[r²SCAN] Cr2VS4 in Cm, at 600 kelvin: lattice thermal conductivity (a) = 4.6 W/(m K), lattice thermal conductivity (b) = 5.9 W/(m K), lattice thermal conductivity (c) = 4.8 W/(m K)
[r2SCAN+rVV10] hexagonal La2O2S, (01-11) surface plane: surface ionization energy = 5.04 eV
[r2SCAN+rVV10] Ba4SiAs4 in P-43n: electron density of states mass = 2.5 m_e, effective density of conduction states at 300 K = 1e+20 per cm³, distance to the next conduction band = 0.00 eV, hole mass = 1.6 m_e, hole density of states mass = 6.5 m_e, effective density of valence states at 300 K = 4.2e+20 per cm³
[r²SCAN] Hf3TiRh2 in P4mm: electrons outside the atoms per formula unit = 0.27
[r²SCAN] Ba6ZrS8 in Fm-3m: calculated least direct gap = 2.61 eV
[AM05] AlSb in P63/mmc: energy of formation = 0.03 eV/atom; vs measured: AlSb (zincblende, F-43m): formation enthalpy = -50.2 kJ/mol (300 K)
[r2SCAN+U] ScCrO3 in Pnma, at 600 kelvin: cubic forces at classical thermal displacements percent of harmonic = 19, four phonon percent of heat carrying phonons scattering = 22, tunnelling percent of conductivity = 29
[r²SCAN] LiRaFeF6 in P312, (11-20) surface plane, 8.0 Å thick: net moment = 0.56 μB/atom
[r2SCAN+rVV10] Cs3RbTl2Br6 in C2/m: nearest neighbours (Tl–Br) = 3.36 Å, nearest neighbours (Rb–Br) = 3.40 Å, nearest neighbours (Cs–Br) = 3.55 Å
[r²SCAN] La3Al2Si2 in Immm: states at the Fermi level = 0.42 per eV per atom
[r2SCAN+rVV10] cubic TiC(100) grown on rhombohedral InSe(0001) (remark: this method failed a lab check: work of separation): work of separation = 0.37 J/m²
[r²SCAN] NiRhAuSn in F-43m: interband ε2 (3 eV) = 9.7, interband ε2 (5 eV) = 9.0
[GGA-PBEsol] Ca2BN2 in R-3m: bulk modulus = 35 GPa
[r²SCAN] CaGd2O4 in Fd-3m: shear modulus = 46.0 GPa, Young's modulus = 122 GPa, Poisson ratio = 0.32, density = 6.03 g/cm³, hydrostatic bulk modulus = 114 GPa, universal anisotropy index = 0.32
[HSE06 with spin–orbit coupling] Ba2La2ZnW2O12 in R-3, electron transport: Seebeck coefficient at 300 K (doping 1e+18 per cm³) = -741 μV/K, Seebeck coefficient at 300 K (doping 1e+19 per cm³) = -543 μV/K, Seebeck coefficient at 300 K (doping 1e+20 per cm³) = -344 μV/K, Seebeck coefficient at 300 K (doping 1e+21 per cm³) = -146 μV/K
[vdW-DF2] B2 TiRu in Pm-3m, +2.25% shear strain between [001] and [110] (remark: without LO-TO splitting): top optical phonon = 205 cm-1
[r2SCAN+rVV10 with HSE06 band edges] tetragonal NbP(001) contact to monoclinic HfO2(11-1) (remark: this method failed a lab check: a barrier's change between two metals on one substrate): electron barrier = 1.47 eV, hole barrier = 4.19 eV
[r2SCAN+rVV10] PtBi4 in C2/c: unscreened plasma energy of free electrons = 3.27 eV, least unscreened plasma energy over polarisations = 2.92 eV, lowest plasmon = 13.94 eV, plasmonic quality −ε1/ε2 at 633 nm = 0.04, sunlight absorbed by an opaque piece = 39 %, daylight through a 10 nm film = 18 %
[r²SCAN] Zr2SnC MAX phase (remark: metallic, and in good metals electrons carry most of the heat): electronic thermal conductivity by Wiedemann Franz at 300 K = 43 W/(m K), bulk over shear modulus = 1.58, longitudinal sound speed = 5.92 km/s, transverse sound speed = 3.47 km/s, mean sound speed = 3.85 km/s, Debye temperature = 437 K, minimum lattice thermal conductivity = 1.0 W/(m K)
[r²SCAN] RaAc2PtO5 in P4/mbm: rms displacement along one axis at 298 K (Ra) = 0.103 Å, rms displacement along one axis at 298 K (Pt) = 0.064 Å, rms displacement along one axis at 298 K (Ac) = 0.071 Å, rms displacement along one axis at 298 K (O) = 0.098 Å
[r²SCAN] scheelite-type YTaO4: energy above hull = 15 meV/atom, cohesive energy = 7.45 eV/atom, density = 7.49 g/cm³, formation energy with spin-orbit coupling = -3.545 eV/atom; vs measured: YTaO4 (M' monoclinic, P2/c): formation enthalpy = -2067 kJ/mol (powder, 298 K, oxide melt solution calorimetry with literature oxide enthalpies); YTaO4 (phase not stated): density = 7.5 g/cm³ (Nb-activated phosphor)
[r²SCAN] Nb2VFe5B2 in P4/mbm: field gradient Vzz (Nb) = 3.03 ×10²¹ V/m², field gradient's asymmetry (Nb) = 0.44, quadrupole coupling size (Nb) = 23.4 MHz, highest NQR line (Nb) = 3.85 MHz, field gradient Vzz (V) = -1.14 ×10²¹ V/m², field gradient's asymmetry (V) = 0.00
[r²SCAN] CaO2 in Pna2_1: r2SCAN gap without the coupling = 4.21 eV
[r2SCAN+DMFT at 600 K] KGe2V3O9 in P63/mmc: magnetic ions' share of the states at the poorer edge of the gap by DMFT, taken as 0 if there is no gap or a wide band sets it = 88 %